compound, space group, case, theory, volume per atom [Å3/atom], observed
rhenium iridium boride ReIrB4, Pmm2, -, r2SCAN+rVV10, 9, -
rutile germanium(IV) oxide, -, (100) in-plane biaxial strain of +1.5%, DFT-PBEsol, 10, unstrained GeO2 (P42/mnm): volume 9.20 Å³/atom (diffraction)